Simulation summary

## Pt6HfSc (P63/mmc, No. 194)
DFT (r2SCAN) results
ratio of the second-largest to the largest principal plasma energy: 0.93
solar-weighted absorptance of a planar surface: 46 %
luminous transmittance in daylight (200 nm film): 0.00 %
−ε1/ε2 at 555 nm: 0.00
reflectance (555 nm): 54 %
reflectance difference between polarizations at 555 nm: 1 points

## ZrInSe2 (C2/m, No. 12)
r²SCAN+rVV10 results
formation energy from the elements: -1.10 eV atom⁻¹

## PuLa3K4O8 (R-3m, No. 166)
r²SCAN+U results
formation energy from the elements: -2.90 eV atom⁻¹

## V3MoCr2 (P4/mmm)
DFT (r2SCAN) results
average interband contribution to Im(ε) in the 800–2500 nm range: 37

## NiIr (Pm-3m, No. 221), lattice fixed to that of IrAl
DFT (r2SCAN) results
density of electronic states g(E) within roughly 0.2 eV on either side of the Fermi level: 1.246 states/eV per atom
average Fermi velocity: 3.901 10⁵ m/s
maximum atom-resolved spin moment: 0.000 μB

## Er2(C2O4)(HPO3)2·4H2O (P-1)
DFT (r2SCAN) results
hole effective mass mh* at 12° from [001]: 5.1 m0
hole mass along an axis tilted 25° from [1−1−1]: 27 m0
hole mass along an axis tilted 24° from [110]: 50 m0

## AcHgO6I (P312)
MACE-MPA-0 (machine-learned potential) results
formation energy from the elements: -1.41 eV atom⁻¹

## ZnAu2Na2 (I4/mmm, No. 139)
DFT (r2SCAN) results
spectral bandwidth of optical hyperbolicity: 1.54 eV
C*: 26
L*: 70
a*: 26
CIELAB yellow-blue coordinate b*: 2
minimum plasma frequency over polarization directions: 4.84 eV

## RbMgPuBr6 (P-31c)
r²SCAN+U results
dNN(Mg–Br): 2.70 angstrom
dNN(Pu–Br): 2.89 angstrom
dNN(Rb–Br): 3.45 angstrom

## InGeS3 (C2/m, No. 12)
r²SCAN with spin–orbit coupling results
remark: The undoped crystal's own electrons and holes change the coefficient by 10 μV/K or more up to 10¹⁹ per cm³ at 900 K, and the second set's often at heavier doping and lower temperature too. Those values hang on the gap, and on giving electrons and holes the same relaxation time. r2SCAN usually makes a gap too narrow. HSE06 gives these bands a gap of 1.41 eV
electrical conductivity per relaxation time σ/τ of the undoped material in its most conductive direction at 600 K: 0.0030 ×10¹⁸ per Ω m s
electrical conductivity per relaxation time σ/τ of the undoped material in its most conductive direction at 900 K: 0.11 ×10¹⁸ per Ω m s
undoped conductivity-to-relaxation-time ratio in the second most conductive principal direction at 600 K: 0.00072 ×10¹⁸ per Ω m s
undoped conductivity-to-relaxation-time ratio in the second most conductive principal direction at 900 K: 0.022 ×10¹⁸ per Ω m s
relaxation-time-normalized conductivity at 600 K (undoped, third-highest principal value): 0.00050 ×10¹⁸ per Ω m s
relaxation-time-normalized conductivity at 900 K (undoped, third-highest principal value): 0.015 ×10¹⁸ per Ω m s

## Bi2O2Se (I4/mmm, No. 139)
hybrid DFT (HSE06) results
net spin moment: 0.00 μB/atom

## Pt6Pd2Ni3 (P-1, No. 2)
DFT (r2SCAN) results
plasma energy: 4.17 eV
Fermi-surface rms average of vF: 3.33 ×10⁵ m/s
ρλ: 11.7 ×10⁻¹⁶ Ω m²
smallest intraband plasma frequency: 3.59 eV
largest principal plasma frequency: 4.64 eV
resistivity × MFP along the best axis: 10.4 ×10⁻¹⁶ Ω m²

## Al4Co2Fe (I4/mmm, No. 139)
DFT (r2SCAN) results
remark: doubtful
atomic volume: 13.0 Å³/atom

## C21H44LiN3Si2 (P1, No. 1)
r²SCAN+rVV10 results
elastic constant C11: 13.6 GPa
elastic constant C12: 7.5 GPa
elastic constant C13: 5.4 GPa
elastic constant C22: 18.0 GPa
elastic constant C23: 3.9 GPa
elastic constant C33: 17.5 GPa

## monoclinic Ni3Ta
PET-OMat (a learned potential that was trained on PBE), at its own relaxed structure and not DFT's results
atomic volume: 12.3 Å³/atom
measured: Ni3Ta (Pmmn): volume 12.22 Å³/atom (diffraction)

## AgAl2 (P-3m1)
DFT (r2SCAN) results
volume-normalised absorption cross-section of a small spherical particle in water over 400–700 nm: 7.1 μm²/μm³
volume-normalised absorption cross-section of a small spherical particle in water over 700–1350 nm: 1.9 μm²/μm³

## MoHf2C3 (P63/mmc, No. 194)
DFT (r2SCAN) results
atomic volume: 11.6 Å³/atom

## Bi2CuTiO6 (P21/c)
hybrid DFT (HSE06) results
computed Eg^dir: 2.97 eV
computed Eg (with SOC): 2.90 eV

## Li2Te(110) with a RbNdS2(10-14) overlayer
r²SCAN+rVV10 with HSE06 band edges results
remark: 4f levels left out
valence band offset (film relative to the substrate): -1.28 eV
conduction band offset (film relative to the substrate): -1.12 eV

## SnSi5CGe5 (P3m1)
hybrid DFT (HSE06) results
remark: doubtful: it includes the strain energy of another functional's geometry
formation energy from the elements: 0.28 eV atom⁻¹

## Au5Ba2Ge2 (P4/mmm, No. 123)
DFT (r2SCAN) results
per-atom electron population of the occupied Ba(5p) states: 6.0
occupied Ba 5p band center relative to the Fermi level: -14.45 eV
per-atom electron population of the occupied Au(5d) states: 9.7
occupied Au 5d band center relative to the Fermi level: -4.81 eV
per-atom electron population of the occupied Ge(4s) states: 1.6
occupied Ge 4s band center relative to the Fermi level: -9.41 eV

## GaI3 (P21/c)
r²SCAN+rVV10 results
electron density-of-states effective mass: 4.0 m0
effective density of states at the conduction band edge at room temperature: 2e+20 cm⁻³
splitting between the lowest and second-lowest conduction bands: 0.00 eV
effective hole mass: 2.2 m0
m*_DOS,h: 7.4 m0
effective valence band density of states (300 K): 5.1e+20 cm⁻³

## chalcopyrite SnBeAs2, V(Be)
r²SCAN with HSE06 band edges results
emission FWHM at room temperature for electron capture in charge state -1: 0.24 eV

## Li2O (Pnma), (100) surface, ending in Li over Li and 2 O, from the bulk band edges
hybrid DFT (HSE06) results
surface ionization potential: 4.45 eV

## Sc2BC2 (I4/mmm)
DFT (r2SCAN) results
EFG tensor eigenvalue Vzz for Sc: 3.82 ×10²¹ V/m²
EFG asymmetry parameter η at the Sc site: 0.00
unsigned quadrupole coupling constant (QCC) of Sc: 20.3 MHz
highest zero-field quadrupole resonance frequency of the Sc nuclei: 4.35 MHz
EFG tensor eigenvalue Vzz for B: -2.81 ×10²¹ V/m²
EFG asymmetry parameter η at the B site: 0.00

## CuZn2V2O8 (P-1)
r²SCAN+U+rVV10 results
atomic volume: 11.9 Å³/atom

## C7H6F2 (P21/c, No. 14)
r²SCAN with spin–orbit coupling results
valence-band spin splitting: 0.00 meV
k-linear spin-splitting coefficient of the valence band: 0.00 eV Å
CB spin splitting: 0.00 meV
spin-splitting coefficient α for conduction electrons: 0.00 eV Å

## melt-quenched amorphous germanium-antimony-selenium (44 at.% Ge, 25 at.% Sb and 31 at.% Se)
DFT (r2SCAN) results
remark: a learned potential made the glass
low-frequency dielectric constant: 24.405

## ZrPdAl2 (Pnma)
DFT (r2SCAN) results
Zr 4d partial density of states at the Fermi level per eV per Zr atom: 0.37
Pd 4d partial density of states at the Fermi level per eV per Pd atom: 0.057
Al 3p partial density of states at the Fermi level per eV per Al atom: 0.075

## SmH2 (Fm-3m, No. 225)
DFT (r2SCAN) results
shear modulus: 50.2 GPa
E: 125 GPa
Poisson's coefficient ν: 0.24
density: 6.53 g/cc
inverse volume compressibility: 80.0 GPa
elastic anisotropy index Aᵁ: 0.61
measured: density 6.52 g/cm³

## TaFeRuGa (F-43m)
DFT (r2SCAN) results
remark: without LO-TO splitting
highest-frequency Γ mode without LO–TO splitting: 272 cm-1

## SnZn2S4 (I-42m, No. 121)
DFT (r2SCAN) results
Kurtz–Perry effective second-harmonic generation coefficient dKP: 19.3 pm/V
d_max for E(2ω) ∥ E(ω): 26.4 pm/V
Miller's delta: 0.191 pm/V